- Au2GaSb (R3m): r²SCAN (remark: metallic, and in good metals electrons carry most of the heat) κ_el at 300 K from the Wiedemann–Franz relation 42 W/mK, K/μ 5.46, longitudinal elastic wave velocity (v_l) 3.12 km s⁻¹, transverse acoustic velocity 1.20 km s⁻¹, average sound velocity 1.36 km s⁻¹, Debye temperature θ_D 146 K, κ_ph,min 0.40 W/mK
- Ta4AuC2As (P-6m2): r²SCAN (remark: metallic, and in good metals electrons carry most of the heat) κ_el at 300 K from the Wiedemann–Franz relation 25 W/mK, K/μ 1.94, longitudinal elastic wave velocity (v_l) 5.17 km s⁻¹, transverse acoustic velocity 2.86 km s⁻¹, average sound velocity 3.19 km s⁻¹, Debye temperature θ_D 389 K, κ_ph,min 1.0 W/mK
- FeB-type MnB (Pnma), at 300 K: r²SCAN (remark: metallic, and in good metals electrons carry most of the heat; the lattice part leaves out scattering by electrons, so may be too high) κ_e at 300 K (Wiedemann–Franz, PBEsol) 29 W/mK, phonon thermal conductivity along the a axis 63 W/mK, κ_ph ∥ b 91 W/mK, lattice thermal conductivity κ_l in the c direction 76 W/mK [experimental value: thermal conductivity 7.7 W/(m K)]
- LaZnGa6 (P4/mmm): r²SCAN (remark: metallic, and in good metals electrons carry most of the heat) κ_el at 300 K from the Wiedemann–Franz relation 44 W/mK, K/μ 2.48, longitudinal elastic wave velocity (v_l) 4.09 km s⁻¹, transverse acoustic velocity 2.10 km s⁻¹, average sound velocity 2.35 km s⁻¹, Debye temperature θ_D 260 K, κ_ph,min 0.64 W/mK
- hcp Sc (P63/mmc): r²SCAN (remark: metallic, and in good metals electrons carry most of the heat) κ_el at 300 K from the Wiedemann–Franz relation 13 W/mK, K/μ 1.54, longitudinal elastic wave velocity (v_l) 5.97 km s⁻¹, transverse acoustic velocity 3.52 km s⁻¹, average sound velocity 3.91 km s⁻¹, Debye temperature θ_D 398 K, κ_ph,min 0.85 W/mK [experimental value: longitudinal speed of sound 5.57 km/s, transverse speed of sound 3.07 km/s (polycrystal, transducer transit time), Debye temperature 346.7 K (hcp (α), value at 0 K)]
- Zr4RuCu (P4/mmm): r²SCAN (remark: metallic, and in good metals electrons carry most of the heat) κ_el at 300 K from the Wiedemann–Franz relation 30 W/mK, K/μ 2.24, longitudinal elastic wave velocity (v_l) 5.15 km s⁻¹, transverse acoustic velocity 2.72 km s⁻¹, average sound velocity 3.05 km s⁻¹, Debye temperature θ_D 338 K, κ_ph,min 0.82 W/mK
- Hf2NbTe2 (I4/mmm): r2SCAN+rVV10 (remark: metallic, and in good metals electrons carry most of the heat) Wiedemann–Franz estimate of the electron thermal conductivity in r2SCAN at 300 K 19 W/mK, K/μ 1.53, longitudinal elastic wave velocity (v_l) 3.36 km s⁻¹, transverse acoustic velocity 1.99 km s⁻¹, average sound velocity 2.20 km s⁻¹, Debye temperature θ_D 227 K, κ_ph,min 0.49 W/mK
- IrPdCuGa (F-43m): r²SCAN (remark: metallic, and in good metals electrons carry most of the heat) κ_el at 300 K from the Wiedemann–Franz relation 150 W/mK, K/μ 3.04, longitudinal elastic wave velocity (v_l) 4.82 km s⁻¹, transverse acoustic velocity 2.31 km s⁻¹, average sound velocity 2.59 km s⁻¹, Debye temperature θ_D 325 K, κ_ph,min 0.93 W/mK